{"formula": "AlZrLiSi2", "sg": "P3m1", "xc": "DFT (r2SCAN)", "computed band-gap energy [eV]": 0.00}
{"formula": "alpha-KNO3", "sg": "Pnma", "xc": "hybrid DFT (HSE06)", "computed band-gap energy [eV]": 5.00}
{"formula": "KLaNb4O12", "sg": "Pm", "xc": "DFT (r2SCAN)", "computed band-gap energy [eV]": 2.42}
{"formula": "MoTaN", "sg": "P4/nmm", "xc": "DFT-PBEsol", "computed band-gap energy [eV]": 0.00}
{"formula": "AuCs2I", "sg": "R-3m", "xc": "DFT-PBE", "computed band-gap energy [eV]": 3.07}
{"formula": "zinc blende BP", "sg": "F-43m", "case": "+0.75% biaxial strain in the (110) plane", "observed": "unstrained BP (F-43m): band gap 2.0 eV (300 K)", "xc": "GW (G0W0@PBE)", "computed band-gap energy [eV]": 1.87}
{"formula": "PbS", "sg": "P63/mmc", "observed": "PbS (Fm-3m): band gap 0.41 eV (direct)", "xc": "DFT-PBEsol", "computed band-gap energy [eV]": 1.28}
{"formula": "2H-CuGaO2", "sg": "P63/mmc", "observed": "CuGaO2 (phase not stated): optical gap 3.6 eV (direct absorption edge, at F and L points)", "xc": "HSEsol", "computed band-gap energy [eV]": 2.43}
{"formula": "BeUO4", "sg": "I41/amd", "xc": "DD-r²SCANH with spin-orbit coupling", "computed band-gap energy [eV]": 2.40}
{"formula": "Cd2RuH6", "sg": "R-3", "xc": "G0W0 with spin-orbit coupling", "computed band-gap energy [eV]": 3.78}
{"formula": "ZB InP", "case": "at 3 GPa", "observed": "InP (F-43m) at ambient pressure: band gap 1.34 eV (298 K)", "xc": "B3LYP", "computed band-gap energy [eV]": 2.01}
{"formula": "Ta2As", "sg": "Pnma", "xc": "DFT (r2SCAN)", "computed band-gap energy [eV]": 0.00}
{"formula": "ZnSrPF", "sg": "P4/nmm", "xc": "hybrid DFT (HSE06)", "computed band-gap energy [eV]": 1.71}
{"formula": "HfS2", "sg": "P63mc", "observed": "HfS2 (hexagonal): band gap 2.0 eV (indirect)", "xc": "DFT-PBE", "computed band-gap energy [eV]": 1.29}
{"formula": "Tl2ZrCl6", "sg": "P21/c", "xc": "r²SCAN+rVV10", "computed band-gap energy [eV]": 3.62}
{"formula": "Pb2ScTaO6", "sg": "R3", "xc": "hybrid DFT (HSE06)", "computed band-gap energy [eV]": 4.06}